{"formula": "cubic ScPd3(110) grown on hexagonal Si3N4(10-10)", "xc": "r²SCAN+rVV10", "shortest interatomic distance across the interface [Å]": 2.13, "dipole potential step across the interface [eV]": -1.21}
{"formula": "Ca2Ir2Zn3", "sg": "C2/m", "xc": "r2SCAN", "remark": "metallic, and in good metals electrons carry most of the heat", "bulk-to-shear modulus ratio": 2.36, "speed of longitudinal sound waves [km/s]": 3.69, "transverse elastic wave velocity v_t [km/s]": 1.92, "average sound speed v_avg [km/s]": 2.15, "Debye temperature (Θ_D) [K]": 238, "minimum lattice contribution to the thermal conductivity [W m⁻¹ K⁻¹]": 0.58}
{"formula": "Ge3VY", "sg": "P6_3/mmc", "xc": "r2SCAN", "bulk modulus K [GPa]": 97}
{"formula": "CsKNaSb", "sg": "P-3m1", "case": "at 300 kelvin", "xc": "r²SCAN+rVV10", "50% thermal conductivity accumulation frequency at 100 nm grain size [1/cm]": 33, "90% thermal conductivity accumulation frequency at 100 nm grain size [1/cm]": 78}
{"formula": "1L-α-In2Se3 (tetrahedral In down)/CoSi2(111)", "xc": "r²SCAN+rVV10", "unrelaxed work of adhesion [J/m2]": 0.313, "equilibrium interlayer distance d_eq [Å]": 3.113, "work function Φ of the contact [eV]": 5.086, "VL shift on addition of the two-dimensional layer [eV]": 0.907}
{"formula": "EuH2 (europium(II) hydride)", "sg": "P6_3/mmc", "xc": "r2SCAN", "occupation n_5d per Eu atom": 1.5, "occupied Eu 5d band center relative to the Fermi level [eV]": -4.38, "occupation n_4f per Eu atom": 6.9, "occupied Eu 4f band center relative to the Fermi level [eV]": -0.60, "occupation n_1s per H atom": 1.1, "occupied H 1s band center relative to the Fermi level [eV]": -4.57}
{"formula": "L21 Co2FeAl(110) grown on perovskite GdScO3(001)", "xc": "r²SCAN+rVV10", "shortest interatomic distance across the interface [Å]": 1.92, "dipole potential step across the interface [eV]": 1.34}
{"formula": "Re3TaTi", "sg": "Fmm2", "case": "-3.6% biaxial strain parallel to (001)", "xc": "PET-MAD-S 1.6 (machine-learned potential)", "E(ε) − E(0) [meV per atom]": 47.76, "average in-plane stress (tensile positive) [GPa]": -15.40}
{"formula": "amorphous 34.2Al2O3·65.8HfO2", "xc": "r²SCAN+rVV10", "remark": "a learned potential made the glass; this method failed its lab check; its conductivities tend to be low", "thermal conductivity at 600 K from Allen-Feldman theory [W m⁻¹ K⁻¹]": 1.10}
{"formula": "GaRu2Y2", "sg": "Immm", "xc": "r2SCAN", "remark": "metallic, and in good metals electrons carry most of the heat", "bulk-to-shear modulus ratio": 3.18, "speed of longitudinal sound waves [km/s]": 4.68, "transverse elastic wave velocity v_t [km/s]": 2.20, "average sound speed v_avg [km/s]": 2.48, "Debye temperature (Θ_D) [K]": 272, "minimum lattice contribution to the thermal conductivity [W m⁻¹ K⁻¹]": 0.69}
{"formula": "CoRu3", "sg": "P-6m2", "xc": "r2SCAN", "remark": "metallic, and in good metals electrons carry most of the heat", "electronic contribution to the thermal conductivity (WF law, PBEsol, 300 K) [W m⁻¹ K⁻¹]": 75, "bulk-to-shear modulus ratio": 1.80, "speed of longitudinal sound waves [km/s]": 6.60, "transverse elastic wave velocity v_t [km/s]": 3.73, "average sound speed v_avg [km/s]": 4.14, "Debye temperature (Θ_D) [K]": 526, "minimum lattice contribution to the thermal conductivity [W m⁻¹ K⁻¹]": 1.4}
{"formula": "Ca2In2S5", "sg": "P-3m1", "case": "conduction electrons", "xc": "r²SCAN with spin–orbit coupling", "Seebeck coefficient (1e+18 cm⁻³ doping, 600 K) [μV K⁻¹]": -412, "Seebeck coefficient (1e+19 cm⁻³ doping, 600 K) [μV K⁻¹]": -222, "Seebeck coefficient (1e+20 cm⁻³ doping, 600 K) [μV K⁻¹]": -73}
{"formula": "Be2O8P2Sr", "sg": "P2_1/c", "xc": "r2SCAN", "band gap pressure coefficient [meV/GPa]": 71.7, "theoretical band gap volume deformation potential [eV]": -5.79, "theoretical change in the smallest direct energy gap per unit volumetric strain [eV]": -5.51, "bulk modulus under hydrostatic loading [GPa]": 80.7}
{"formula": "Cs2Hg3I8", "sg": "Cm", "xc": "r²SCAN-L", "atomic volume [Å³ per atom]": 48, "measured": "volume = 45.23 Å³/atom (294 K, diffraction)"}
{"formula": "Pt2SSeTe2", "sg": "Pm", "xc": "r²SCAN+SOC", "density of electronic states g(E) within roughly 0.2 eV on either side of the Fermi level [states/eV per atom]": 0.245}
{"formula": "GdAcO3", "sg": "Pnma", "xc": "r2SCAN", "hole effective mass along the c axis [mₑ]": 3.1, "hole effective mass along the a axis [mₑ]": 3.9, "m_h* along b [mₑ]": 10}
{"formula": "AgS3SnY", "sg": "C2/m", "xc": "r2SCAN", "energy above the convex hull [meV per atom]": 83, "cohesive energy E_c [eV/atom]": 4.31, "volumetric mass density [g/cc]": 5.03, "ΔH_f (incl. SOC) [eV/atom]": -1.120}
{"formula": "BaIr12B6", "sg": "R-3m", "xc": "r2SCAN", "R(450 nm) [%]": 55, "R(550 nm) [%]": 55, "R(633 nm) [%]": 56, "R(650 nm) [%]": 57}
{"formula": "Ba2CaCoFe2F14", "sg": "C2/c", "xc": "r²SCAN+U shifted to the HSE06 gap", "direct-transition absorption onset at α = 1 × 10⁴ cm⁻¹ [eV]": 4.21, "theoretical optical absorption onset relative to E_g [eV]": 1.08, "direct-transition absorption onset at α = 10 × 10⁴ cm⁻¹ [eV]": 6.16, "α_direct at λ = 589 nm [per μm]": 0.00, "ideal solar conversion efficiency of a 0.5 micron thick PV cell without phonon-assisted absorption [%]": 0.0}
{"formula": "Ca5TeSe4", "sg": "I4/m", "xc": "r²SCAN and r²SCAN+rVV10", "ε_s": 11}
{"formula": "IrPdZnGa", "sg": "P4mm", "xc": "r2SCAN", "plasma frequency [eV]": 5.64, "rms Fermi velocity ⟨v_F²⟩^(1/2) [×10⁵ m/s]": 8.60, "product of electrical resistivity ρ and carrier mean free path λ [×10⁻¹⁶ Ω m²]": 14.4, "smallest intraband plasma frequency [eV]": 4.96, "maximum Drude plasma frequency [eV]": 5.95, "product of bulk resistivity and mean free path (ρ_0λ) along the optimal axis [×10⁻¹⁶ Ω m²]": 12.9}
{"formula": "CuIr3", "sg": "Pm-3m", "xc": "r2SCAN", "theoretical E_g [eV]": 0.0}
{"formula": "C7H6CuIN4", "sg": "P-1", "xc": "r²SCAN+rVV10 shifted to the HSE06 gap", "long-wavelength index of refraction": 1.95, "ion-clamped dielectric constant": 3.81, "real part of the complex refractive index at 589 nm": 2.08, "long-wavelength birefringence": 0.381, "optical anisotropy Δn (589 nm)": 0.448, "direct-transition absorption onset at α = 1 × 10⁴ cm⁻¹ [eV]": 2.53}
{"formula": "amorphous Zr77Ti16B7", "xc": "r2SCAN", "remark": "a learned potential made the glass; some cells are partly ordered", "KG electrical resistivity at 300 K [micro-ohm cm]": 157}
{"formula": "hexagonal gadolinium indate", "xc": "r2SCAN", "phonon MFP at 50% of cumulative κ_L at 300 K from the Boltzmann transport equation with r2SCAN [nm]": 132.7, "four-phonon scattering fraction for heat-carrying modes at 300 K from the Boltzmann transport equation with r2SCAN [%]": 4.0}
{"formula": "Sr2Ni15Zn2", "sg": "R-3m", "xc": "r2SCAN", "Sr magnetic moment [μB]": -0.05}
{"formula": "hexagonal NiSb(0001) grown on cubic YB6(111), coincidence cell 2", "xc": "r²SCAN+rVV10", "shortest interatomic distance across the interface [Å]": 1.98}
{"formula": "BaCoPr2S5", "sg": "I4/mcm", "case": "at 300 kelvin", "xc": "r2SCAN", "median free path of the heat carriers [nm]": 17, "median velocity of the phonons responsible for heat conduction [km/s]": 2.4, "thermal-conductivity-weighted median phonon lifetime [ps]": 7.2}
{"formula": "Mg2N3Ta", "sg": "C2/m", "case": "Ta_i defect", "xc": "DD-RSH-CAM", "remark": "further charges may be stable", "(+2/+1) thermodynamic transition level above the valence band edge [eV]": 2.39, "(+2/+1) thermodynamic transition level below the conduction band edge [eV]": 0.00, "(+1/0) thermodynamic transition level above the valence band edge [eV]": 2.39, "donor ionization energy (+1/0) [eV]": 0.00}
{"formula": "BaSn2", "sg": "P-3m1", "case": "temperature: 300", "xc": "Boltzmann equation in PET-OMat, on a structure that the potential relaxed and DFT didn't", "remark": "without scattering by electrons; metallic, and in good metals electrons carry most of the heat; the lattice part leaves out scattering by electrons, so may be too high", "BTE-calculated LTC along the b axis at 300 K using a machine-learning force field (MLFF) [W m⁻¹ K⁻¹]": 5.02, "c-axis phonon thermal conductivity κ_ph at T = 300 K (Boltzmann transport equation, MLFF) [W m⁻¹ K⁻¹]": 3.65}
{"formula": "Hf4TaC5", "sg": "R-3m", "case": "(10-11) surface, ending in C over Hf, C, Hf, C and Ta and, on the other side, ending in Hf over C, Hf, C and Ta", "xc": "r2SCAN", "mean specific surface energy [J/m2]": 3.81, "tensile surface stress averaged over both faces and all in-plane directions [N/m]": -0.2}
{"formula": "Pt3SnSr2", "sg": "R-3m", "case": "neutral H_i defect, pure-element reservoirs, 24-atom supercell", "xc": "PBEsol", "defect formation enthalpy ΔH_f [eV]": -0.1}